Calculated properties

- ZnSeO$_3$ in P2$_1$/c, at 600 K: r2SCAN v$_{median}$ of heat carriers along the axis of smallest κ 1.3 km s⁻¹, median lifetime of heat-carrying phonons along the direction of lowest thermal conductivity 5.8 ps
- γ-TiAl in P4/mmm: SG4 cell volume per atom 15.8 Å^3/atom
- Hf$_2$Ru$_3$Sb$_2$ in R3m: r2SCAN Hf RMS displacement per axis at 298 K 0.059 Å, Ru RMS displacement per axis at 298 K 0.057 Å, Sb RMS displacement per axis at 298 K 0.060 Å
- Ba$_2$TiO$_4$(010) [P2$_1$/c] covered by B$_6$P(01-12) [R-3m]: r2SCAN+rVV10 with HSE06 band edges valence band step from Ba$_2$TiO$_4$ to B$_6$P 0.805 eV, conduction band step from Ba$_2$TiO$_4$ to B$_6$P -1.76 eV
- beta-Zn2V2O7 in C2/m: r2SCAN ΔE$_f$ -2.22 eV/atom
- SrIrCu$_2$ in R-3m: r2SCAN resistivity–mean free path product along the worst axis 46.1 ×10⁻¹⁶ Ω m²
- YSF(0001) [P6$_3$/mmc] covered by Sr$_2$PdO$_3$(001) [Immm]: r2SCAN+rVV10 with HSE06 band edges valence band step from YSF to Sr$_2$PdO$_3$ 0.24 eV, conduction band step from YSF to Sr$_2$PdO$_3$ -1.26 eV
- La2Ag2Al3 in Cmcm: r2SCAN resistivity–mean free path product along the worst axis 33.8 ×10⁻¹⁶ Ω m², current spin polarisation P 0.0 %
- Zn3WN4 in Pmn21: HSE06+D3 calculated band gap E$_g$ 3.96 eV; vs measured: band gap = 4.0 eV (powder, diffuse reflectance)
- BeHgPbSe4 in I-4: HSE06 cell volume per atom 27.0 Å^3/atom
- Y$_5$ScN$_6$ in C2/m: HSE06 + SOC intrinsic carrier concentration n$_i$ at T = 600 K 2.2e+15 cm⁻³, intrinsic carrier concentration n$_i$ at T = 900 K 1.3e+17 cm⁻³
- Cs$_2$MnTiSe$_4$ in Fddd: r2SCAN+rVV10 number of electrons in occupied 4p states per Se atom 4.9, DOS-weighted average of E − E$_{VBM}$ over occupied Se 4p states -2.14 eV
- Li$_2$CaAg$_2$As$_2$ in R-3m, (10-11) face, 7.5 Å film: HSE06 calculated minimum direct band gap 0.784 eV
- CuIn$_2$F$_8$ in C2/m: r2SCAN separation of the two highest valence bands in the VBM spin channel 0.72 eV
- Ti$_5$In$_3$ in Cmmm, point defect $\mathrm{Ga_{In}}$ (next to 4 In and 8 Ti), 1 in 12: PBEsol+DMFT largest persistent d-electron local moment in the paramagnet 0.470 μB, maximum short-time (τ = 0) d-shell moment 1.711 μB
- TiCoSb(110) [F-43m] with a TiSi(110) [Pnma] overlayer: r2SCAN+rVV10 shortest film–substrate distance 2.22 Å, interface dipole 0.07 eV